{"compound": "YSc2MgGa4 intermetallic", "space_group": "R-3m", "method": "r2SCAN meta-GGA", "unscreened free-carrier plasma energy ħω_p [eV]": 4.50, "smallest eigenvalue of the unscreened plasma frequency tensor [eV]": 4.36, "lowest plasmon energy ħω_pl [eV]": 13.88, "plasmonic figure of merit −ε′/ε″ at 633 nm": 0.14, "αs (opaque sample) [%]": 38, "T_lum (film thickness 10 nm) [%]": 19}
{"compound": "NbOCl3", "space_group": "P-42_1m", "observed": "NbOCl3 (P42/mnm): density = 3.05 g/cm³", "method": "r²SCAN+rVV10", "distance to the convex hull [meV/atom]": 0.0, "cohesive energy of the solid [eV per atom]": 4.69, "crystal density [g/cm³]": 3.14}
{"compound": "cesium rubidium thallium fluoride CsRb2Tl3F6", "space_group": "C2/m", "method": "HSE06 hybrid DFT", "calculated lowest direct bandgap [eV]": 4.70, "calculated band-gap energy (incl. SOC) [eV]": 4.46, "calculated minimum direct band gap with spin-orbit coupling [eV]": 4.51}
{"compound": "zirconium nickel silicide Zr3NiSi3", "space_group": "C2/m", "method": "r2SCAN meta-GGA", "ρ × λ (worst axis) [×10⁻¹⁶ Ω m²]": 28.0}
{"compound": "MgTiIrAl", "space_group": "F-43m", "system": "C on Al's site, in the growth that favours it most", "method": "r²SCAN with HSE06 band edges", "remark": "further charges may be stable", "formation energy at the VBM for charge state +1 [eV]": 5.33, "formation energy at the VBM for charge state 0 [eV]": 4.76, "formation energy at the VBM for charge state -1 [eV]": 4.77, "formation energy at the VBM for charge state -3 [eV]": 5.21}
{"compound": "NaAsF6", "space_group": "Fm-3m", "method": "HSE06 hybrid DFT", "high-frequency dielectric constant": 1.68, "real part of the refractive index": 1.30, "double refraction": 0.000, "sub-bandgap reflectance": 0.017, "electronic polarisability [Å³ per formula unit]": 5.66}
{"compound": "silver chromium telluride AgCrTe2", "space_group": "R-3m", "system": "(11-20) surface plane, 5.9 Å thick", "method": "r²SCAN+rVV10", "density of states within about 0.2 eV of the Fermi energy [states/eV per atom]": 0.233, "DOS spin polarization near EF [%]": 96.75, "maximum atom-resolved spin moment [μ_B]": 3.557}
{"compound": "La3Si2O8Cl", "space_group": "C2/c", "method": "r2SCAN meta-GGA", "electron density-of-states effective mass [m₀]": 40, "effective density of states for electrons at T = 300 K [cm⁻³]": 6.4e+21, "energy difference between the first and second conduction bands [eV]": 0.00, "effective mass of holes [m₀]": 4.7, "hole DOS effective mass [m₀]": 7.5, "Nv at 300 K [cm⁻³]": 5.2e+20}
{"compound": "yttrium copper tungsten oxide YCuW2O8", "space_group": "P2/c", "method": "r2SCAN meta-GGA", "C11 [GPa]": 235, "C12 [GPa]": 70.1, "C13 [GPa]": 109, "C22 [GPa]": 114, "C23 [GPa]": 72.7, "C33 [GPa]": 205}
{"compound": "KGaGeTe3", "space_group": "Cmcm", "method": "r²SCAN+rVV10", "formation enthalpy [eV per atom]": -0.5}
{"compound": "titanium boride Ti7B12", "space_group": "Immm", "method": "r2SCAN meta-GGA", "volume [Å³/atom]": 9}
{"compound": "copper tungsten molybdenum oxide Cu4W3MoO16", "space_group": "P1", "method": "r²SCAN+U", "nearest-neighbour Mo–O distance [Å]": 1.75, "nearest-neighbour W–O distance [Å]": 1.77, "nearest-neighbour Cu–O distance [Å]": 1.94}
{"compound": "titanium platinum nickel germanide Ti5Pt3Ni2Ge5", "space_group": "C2", "system": "In atom occupying a Ge lattice site (site 1 of 3), 1/10 substitution", "method": "SOGGA", "calculated widest band gap in the vicinity of the Fermi level [eV]": 0.635, "calculated gap between the highest occupied and lowest unoccupied levels [eV]": 0.000}
{"compound": "potassium strontium phosphide KSrP", "space_group": "R-3m", "method": "r2SCAN meta-GGA", "minimum optical phonon frequency ω_min at the Γ point (imaginary modes negative) [cm⁻¹]": 81.08, "average κL at 300 K [W/mK]": 2.171, "lattice thermal conductivity κ⊥ (normal to c) at 300 K [W/mK]": 1.926, "lattice contribution to the c-axis thermal conductivity at 300 K [W/mK]": 2.662, "isotropic average of the lattice thermal conductivity tensor at 300 K in the absence of isotopic disorder [W/mK]": 2.177}
{"compound": "lanthanum iron gallium germanide La2FeGa2Ge4", "space_group": "I4/mmm", "method": "r2SCAN meta-GGA", "ρ × λ (worst axis) [×10⁻¹⁶ Ω m²]": 24.6}
{"compound": "inverse perovskite Rb3AuO", "method": "r2SCAN meta-GGA", "shear modulus [GPa]": 10, "Young modulus [GPa]": 26}
{"compound": "magnesium titanium oxide Mg6TiO8", "space_group": "Fm-3m", "system": "Ti vacancy", "method": "r²SCAN with HSE06 band edges", "remark": "further charges may be stable", "(-4/-3) defect level above the top of the valence band [eV]": 3.88, "(-4/-3) defect level below the bottom of the conduction band [eV]": 1.59}
{"compound": "PbPo", "space_group": "Fm-3m", "observed": "volume = 35.77 Å³/atom (diffraction)", "method": "r²SCAN+rVV10", "volume [Å³/atom]": 36}
{"compound": "Mo (100) grown on GaF3 (01-12)", "method": "r²SCAN+rVV10", "remark": "this method failed a lab check: work of separation", "ideal work of separation [J m-2]": 1.82}
{"compound": "potassium silver uranium selenide K2AgU2Se6", "space_group": "C2/m", "method": "r²SCAN+rVV10", "n(K 3p) per atom summed over filled states": 6.0, "centre of gravity of the occupied K 3p states with respect to the top of the valence band [eV]": -14.08, "n(Ag 4d) per atom summed over filled states": 9.9, "centre of gravity of the occupied Ag 4d states with respect to the top of the valence band [eV]": -3.47, "n(U 6d) per atom summed over filled states": 2.5, "n(U 5f) per atom summed over filled states": 2.8}
{"compound": "barium platinum germanide BaPtGe", "space_group": "P2_13", "system": "p-type transport", "method": "r²SCAN + spin-orbit coupling", "remark": "The undoped crystal's own electrons and holes change the coefficient by 10 μV/K or more up to 10²¹ per cm³ at 300 K, up to 10²¹ at 600 K and up to 10²¹ at 900 K, and the second set's often at heavier doping and lower temperature too. Those values hang on the overlap, and on giving electrons and holes the same relaxation time. HSE06 gives these bands no gap", "thermopower S with 1e+18 carriers/cm³ at 300 K [μV/K]": 6, "thermopower S with 1e+19 carriers/cm³ at 300 K [μV/K]": 6, "thermopower S with 1e+20 carriers/cm³ at 300 K [μV/K]": 6, "thermopower S with 1e+21 carriers/cm³ at 300 K [μV/K]": 5}
{"compound": "barium lanthanum indium selenide Ba2LaInSe4", "space_group": "P2/m", "method": "r²SCAN+rVV10 shifted to the HSE06 gap", "refractive index (589 nm, nearly ⊥ bc plane)": 2.85, "refractive index at 589 nm for light polarized along b": 2.88, "n (λ = 589 nm, E at 3° to c)": 3.14}
{"compound": "α-quartz GeO2", "space_group": "P3_121", "system": "Al atom occupying a Ge lattice site complexed with an Y atom occupying a Ge lattice site", "method": "HSE06 hybrid DFT", "remark": "Al_Ge–Y_Ge can rearrange into a lower defect; the host may rearrange around Al_Ge–Y_Ge(+2); shallow levels aren't counted", "maximum stable charge [e]": 2}
{"compound": "Zr6FeRu5 intermetallic", "space_group": "Immm", "method": "r2SCAN meta-GGA", "average Bader charge of Zr [e]": 1.50, "average Bader charge of Fe [e]": -0.97, "average Bader charge of Ru [e]": -1.61}
{"compound": "scandium rhodium fluoride ScRhF6", "space_group": "R-3", "system": "600 K", "method": "r2SCAN meta-GGA", "lattice thermal conductivity [W/mK]": 4.1, "κ_lat without phonon-isotope scattering [W/mK]": 4.1, "phonon thermal conductivity for a grain size of 100 nm [W/mK]": 3.6, "lattice component of thermal diffusivity [mm²/s]": 1.4, "volumetric specific heat at constant volume [MJ/(m³ K)]": 2.96, "heat-capacity-weighted anharmonic linewidth (% of frequency)": 5.1}
{"compound": "potassium silver chromium oxide KAgCrO4", "space_group": "P2_1/m", "method": "r2SCAN meta-GGA", "average Bader charge of K [e]": 0.89, "average Bader charge of Ag [e]": 0.75, "average Bader charge of Cr [e]": 2.16, "average Bader charge of O [e]": -0.95}
{"compound": "CuGaO2 (01-12)/hexagonal BN (0001)", "method": "r²SCAN+rVV10 with HSE06 band edges", "valence band step from BN to CuGaO2 [eV]": 1.08, "conduction band step from BN to CuGaO2 [eV]": -2.00}
{"compound": "Pt4AgZn5 intermetallic", "space_group": "P4/mmm", "system": "neutral Pt vacancy (site 2 of 2), periodic cell with 40 atoms", "method": "DFT (PBEsol)", "density of states within about 0.4 eV of the Fermi energy [states/eV per atom]": 0.245}
{"compound": "Li2SnTeO6", "space_group": "Pnn2", "method": "r2SCAN meta-GGA", "powder d_eff [pm/V]": 0.88, "maximum second-order NLO coefficient d for co-polarized fundamental and SH waves [pm/V]": 1.43, "nonlinear optical Miller delta δM [pm/V]": 0.055}
{"compound": "barium palladium phosphide BaPd2P2", "space_group": "I4/mmm", "system": "spin-orbit: if heavy", "method": "r²SCAN with the coupling to phonons", "r2SCAN electronic specific heat coefficient γ, including any spin-orbit correction [mJ/(mol K²)]": 12.19}
{"compound": "Fm-3m HfO2(110), distorted by relaxation, on Pm-3m NiAl(110)", "method": "r²SCAN+rVV10", "remark": "it rests on a soft mode; this method missed its lab check", "zero-frequency relative permittivity of the film in the normal direction": 30.8}
{"compound": "Nb3WCr8 intermetallic", "space_group": "P3m1", "method": "r2SCAN meta-GGA", "average Bader charge of Nb [e]": 0.84, "average Bader charge of W [e]": -0.37, "average Bader charge of Cr [e]": -0.27}